First-principles data

* RbBa2VF8 (P2/m, No. 10): r2SCAN+U conduction-band density-of-states effective mass 9.2 m₀, conduction-band effective DOS at 300 K 7.1e+20 cm⁻³, ΔE to next CB (same spin) 2.02 eV, opposite-spin CB edge relative to the overall CB minimum 1.16 eV, hole DOS mass mdh 17 m₀, Nv at 300 K 1.8e+21 cm⁻³
* cobalt carbonate (Cmcm, No. 63): r2SCAN+U net magnetic moment μ 0.0 μB per atom
* calcium diantimonide (P21/m, No. 11): r2SCAN+rVV10 Bader volume averaged over Ca sites 14.8 Å³, Bader volume averaged over Sb sites 35.6 Å³
* zinc metagermanate (P-1, No. 2): r2SCAN+D3(BJ) formation energy per atom -1.6 eV/atom
* HfZr2TiO8 (Pm, No. 6): G0W0+BSE binding energy of the lowest Q = 0 exciton 1.367 eV, first bright exciton energy EX 4.606 eV, BSE refractive index at 589 nm 1.848
* Ni5Al6O14 (P-1, No. 2): r²SCAN (remark: the magnetic order is undecided) net magnetic moment μ 0.1 μB per atom
* NiAl5 (I4/mcm, No. 140): r²SCAN width of the energy range where the principal components of Re ε differ in sign 0.00 eV, mean ε2 over 800–2500 nm (interband only, no Drude term) 58
* Ta3VB8 (P6/mmm, No. 191): r²SCAN real part ε1 of the complex permittivity for 633 nm light -16, ε″(633 nm) 18
* Fm-3m Al(100) on Pm-3m YZn(100): r2SCAN+rVV10 interfacial work of separation 2.38 J/m2, shortest nearest-neighbour distance across the interface 2.87 Å, contact potential across the interface 1.10 eV
* β-nickel monoaluminide, -2% uniaxial strain along [110]: optB88-vdW average volume per atom 12 Å3/atom [experiment: unstrained NiAl (Pm-3m): volume 11.96 Å³/atom (diffraction)]
* Zr2NbZn6 (P6/mmm, No. 191): r²SCAN real part ε1 of the complex permittivity for 633 nm light 2.4, ε″(633 nm) 20
* Ca2YMg9 (R-3m): r²SCAN unscreened Drude ħω_p 4.21 eV, smallest principal Drude plasma energy ħω_p 4.16 eV, lowest plasmon energy ħω_pl 10.39 eV, localized surface plasmon resonance quality factor −ε1/ε2 at 633 nm 0.66, solar absorptance of an opaque sample 27 %, visible light transmission (VLT) through a 10 nm film 28 %
* MoNiAl2 (P4/mmm, No. 123): MS2 DOS near EF (about ±0.2 eV) 0.361 states/eV per atom, average band velocity magnitude at EF 3.515 10⁵ m/s
* C7H6S5 (P-1, No. 2): r2SCAN+rVV10 elastic modulus c11 26.1 GPa, elastic modulus c12 3.0 GPa, elastic modulus c13 2.5 GPa, elastic modulus c22 20.1 GPa, elastic modulus c23 11.0 GPa, elastic modulus c33 24.9 GPa
* SrZnMnF6 (P312): r2SCAN + SOC μ₀M_spin 0.44 T
* lithium antimonate (Pnna, No. 52): r²SCAN mean on-site force constant Φii of Li 54 N/m, mean on-site force constant Φii of Sb 599 N/m, mean on-site force constant Φii of O 242 N/m